Task: estimate the r2SCAN result for V5W4Mo (P4/mmm, No. 123).
Answer: energy above the ground-state hull 6 meV/atom, cohesive energy of the solid 6.18 eV atom⁻¹, DOS(E_F) 0.79 per eV per atom, bare Sommerfeld coefficient 18.6 mJ/(mol K²), mass per unit volume 12.54 g/cm^3 and E_form (SOC) -0.081 eV atom⁻¹

Q: What does r2SCAN give for Sc3Ni2In3 (P-62m)?
A: The energy above the ground-state hull is 20 meV/atom, the cohesive energy of the solid is 4.11 eV atom⁻¹, the DOS(E_F) is 0.55 per eV per atom, the bare Sommerfeld coefficient is 10.32 mJ/(mol K²) and the mass per unit volume is 6.54 g/cm^3.

Q: What does r2SCAN give for La5Ru2Pt2 (Cmce, No. 64)?
A: The energy above the ground-state hull is 66 meV/atom, the cohesive energy of the solid is 5.51 eV atom⁻¹, the DOS(E_F) is 0.68 per eV per atom, the bare Sommerfeld coefficient is 14.49 mJ/(mol K²), the mass per unit volume is 9.32 g/cm^3 and the E_form (SOC) is -0.638 eV atom⁻¹.

Q: What does r²SCAN+U give for Pu2Br2Cl3 (C2/m, No. 12)?
A: The energy above the ground-state hull is 14 meV/atom, the DOS(E_F) is 0.88 per eV per atom, the bare Sommerfeld coefficient is 14.56 mJ/(mol K²), the mass per unit volume is 6.60 g/cm^3 and the DOS at the Fermi level (SOC included) is 0.70 per eV per atom.

Task: estimate the r2SCAN result for Mg2InGa2 (P4/mbm).
Answer: energy above the ground-state hull 66 meV/atom, cohesive energy of the solid 2.39 eV atom⁻¹, DOS(E_F) 0.34 per eV per atom, bare Sommerfeld coefficient 4.05 mJ/(mol K²) and mass per unit volume 4.99 g/cm^3

Q: What does r2SCAN give for EuFe2AsN (Cmcm, No. 63)?
A: The energy above the ground-state hull is 0.0 meV/atom, the cohesive energy of the solid is 4.56 eV atom⁻¹, the DOS(E_F) is 0.48 per eV per atom, the bare Sommerfeld coefficient is 5.70 mJ/(mol K²) and the mass per unit volume is 7.88 g/cm^3.

Task: estimate the r2SCAN result for Y6Mn2Ga (Immm, No. 71).
Answer: energy above the ground-state hull 81 meV/atom, cohesive energy of the solid 3.91 eV atom⁻¹, DOS(E_F) 0.80 per eV per atom, bare Sommerfeld coefficient 17.01 mJ/(mol K²) and mass per unit volume 4.93 g/cm^3

Task: estimate the r²SCAN+rVV10 result for InZr4Se8 (R-3m, No. 166).
Answer: energy above the ground-state hull 21 meV/atom, cohesive energy of the solid 5.13 eV atom⁻¹, DOS(E_F) 0.32 per eV per atom, bare Sommerfeld coefficient 9.9 mJ/(mol K²) and mass per unit volume 5.15 g/cm^3

Task: estimate the r2SCAN result for LaPtAu (Imm2, No. 44).
Answer: energy above the ground-state hull 47 meV/atom, cohesive energy of the solid 5.34 eV atom⁻¹, DOS(E_F) 0.53 per eV per atom, bare Sommerfeld coefficient 3.78 mJ/(mol K²), mass per unit volume 12.58 g/cm^3 and E_form (SOC) -0.972 eV atom⁻¹

Task: estimate the r2SCAN result for Ca3Ni2Ga3 (Cmcm, No. 63).
Answer: energy above the ground-state hull 41 meV/atom, cohesive energy of the solid 3.46 eV atom⁻¹, DOS(E_F) 0.47 per eV per atom, bare Sommerfeld coefficient 8.80 mJ/(mol K²) and mass per unit volume 4.49 g/cm^3

Task: estimate the r2SCAN result for HfMo2 (Fd-3m, No. 227).
Answer: energy above the ground-state hull 0.0 meV/atom, cohesive energy of the solid 6.04 eV atom⁻¹, DOS(E_F) 0.47 per eV per atom, bare Sommerfeld coefficient 3.36 mJ/(mol K²), mass per unit volume 11.43 g/cm^3 and E_form (SOC) -0.168 eV atom⁻¹
Experimentally, HfMo2 (Fd-3m) has a formation enthalpy of -19.2 kJ/mol (powder, high-temperature direct synthesis calorimetry). Experimentally, HfMo2 (phase not stated) has a density of 11.5 g/cm³ (approximate).

Q: What does r2SCAN give for Ba2CoIrGa6 (R-3m)?
A: The energy above the ground-state hull is 25 meV/atom, the cohesive energy of the solid is 3.78 eV atom⁻¹, the DOS(E_F) is 0.26 per eV per atom, the bare Sommerfeld coefficient is 6.2 mJ/(mol K²), the mass per unit volume is 7.33 g/cm^3 and the E_form (SOC) is -0.483 eV atom⁻¹.